Computed values

r²SCAN+rVV10 predicts that tetragonal Pd9Sc2Ta in P4/mmm, No. 123 (partner: MgO(001)) has an adhesion energy per unit area on MgO(001) at the r²SCAN+rVV10 level of 1.60 J/m².

r²SCAN+rVV10 predicts that monoclinic C8H4N2O2 in P21/c, No. 14 has a vibrational free energy at 50 K of 190 meV atom⁻¹, a vibrational free energy at 100 K of 189 meV atom⁻¹, a vibrational free energy at 200 K of 183 meV atom⁻¹, a vibrational free energy at 298 K of 175 meV atom⁻¹, a vibrational free energy at 600 K of 130 meV atom⁻¹ and a vibrational free energy at 1000 K of 33 meV atom⁻¹.

r2SCAN meta-GGA gives orthorhombic In5Rh6Ti in Cmmm, No. 65 an ε′(633 nm) of 6.4 and an optical dielectric constant (imaginary part, 633 nm) of 23.

r2SCAN meta-GGA gives orthorhombic CuHfRbSSe2 in Cmcm, No. 63 a computed minimum direct band gap with spin-orbit coupling of 0.76 eV.

r²SCAN+U gives trigonal MnO6TeTi in P-31c, No. 163 a C11 of 281 GPa, a C12 of 140 GPa, a C13 of 67.6 GPa, a C33 of 148 GPa, a C44 of 43.1 GPa and a C15 of -0.5 GPa.

PET-OMAD-S (machine-learned potential) gives tetragonal CuGa4Ir3La2 in P-4m2, No. 115 (+1% biaxial strain in the (110) plane) a strain energy per atom of 0.558 meV atom⁻¹ and an average in-plane stress (tensile positive) of 0.512 GPa.

r2SCAN meta-GGA gives a (001) slab of tetragonal Ag2Al5Ti in P4/nmm, No. 129 a meta-GGA (r2SCAN) adsorption energy for *F of -2.01 eV.

r2SCAN meta-GGA gives PrZnAsO in P4/nmm (remark: 4f moments left out) a net magnetization of 0.0 μ_B/atom.

r2SCAN meta-GGA predicts that ScNi3Ga2 in P6/mmm has an unscreened plasma energy of the conduction electrons of 5.16 eV, a minimum principal-axis bare plasma energy ħω_p,min of 3.49 eV, an energy of the lowest plasmon mode of 8.39 eV, a plasmonic quality factor −ε1/ε2 at 633 nm of 0.26, a solar energy absorption of an opaque layer of 40 % and a luminous transmittance T_lum for a 10 nm thin film of 34 %.

r²SCAN+rVV10 gives monoclinic Ce2K3Se6U in C2/m, No. 12 a shortest U–Se bond length of 2.97 Å, a shortest Ce–Se bond length of 2.99 Å and a shortest K–Se bond length of 3.31 Å.

r2SCAN meta-GGA gives tetragonal MnTa5W4 in P4/mmm, No. 123 a CIE 1976 lightness of 77, a color coordinate a* of 1, a CIE 1976 b* coordinate of 1 and a C* of 1.

PET-OMAD-S (machine-learned potential) predicts that Al4N2PAs in Pm has a lowest zone-centre optic mode frequency (negative when imaginary) of 78.44 cm⁻¹.

r²SCAN+D3(BJ) predicts that rhombohedral Mg3O8Sb2 in R-3m, No. 166 has an E_f of -2.1 eV atom⁻¹.

Experiment gives HfO4Ti (columbite-type (alpha-PbO2), disordered cations, Pbcn) a bulk modulus of 147 GPa (ceramic, 300 K, high-pressure x-ray diffraction). r2SCAN meta-GGA gives orthorhombic HfO4Ti in Pca21, No. 29 a bulk modulus of 191 GPa.

r2SCAN meta-GGA predicts that a (001) slab of tetragonal Al2CoFe in I4/mmm, No. 139 (top layer 2 Al, then FeCo) has a vacuum work function of 3.5 eV.

r²SCAN+rVV10 predicts that triclinic MnS6Ta2 in P-1, No. 2 has a me* of 1.10 m₀.

r²SCAN+rVV10 predicts that orthorhombic CoK2S4Ti in Fddd, No. 70 has an atomic volume of 25 Å3/atom.

r2SCAN meta-GGA gives a (10-11) slab of trigonal Cl6Fe2Tl in P-31m, No. 162 a vacuum work function of 5.9 eV.

HSE03 predicts that monoclinic HfS3Se3Zr2 in Cm, No. 8 (+0.8% biaxial strain in the (001) plane) has a computed minimum direct energy gap of 1.448 eV.

r²SCAN with spin–orbit coupling predicts that triclinic K2O9Si4 in P-1, No. 2 has an energy separation of the spin-split valence bands of 0.00 meV, a spin-splitting parameter α of the valence band of 0.00 eV Å, an energy separation of the spin-split conduction bands of 0.00 meV and a SOC-induced spin-splitting parameter α (conduction band) of 0.00 eV Å.

r²SCAN+rVV10 gives P42/nmc ZrO2(001) on P63/mmc Ru(10-11) (remark: an idealized interface; this method failed its lab check) a relaxed-ion inverse interface capacitance of 0.5 m²/F and an EOT increase with ions allowed to relax of 0.2 Å.

r²SCAN+rVV10 gives monoclinic C13H9Cu2N3O4 in Pc, No. 7 an effective mass of electrons along the crystallographic b axis of 1.2 m₀, a conduction-band effective mass normal to the (001) plane of 3.4 m₀ and an electron mass parallel to the a-axis of 17 m₀.

HSE06 hybrid DFT predicts that trigonal Hf3P4V in P3m1, No. 156 has an atomic volume of 17 Å3/atom.

r²SCAN with spin–orbit coupling predicts that monoclinic B11H6NO18 in C2/c, No. 15 has an energy separation of the spin-split valence bands of 0.00 meV, a spin-splitting parameter α of the valence band of 0.00 eV Å, an energy separation of the spin-split conduction bands of 0.00 meV and a SOC-induced spin-splitting parameter α (conduction band) of 0.00 eV Å.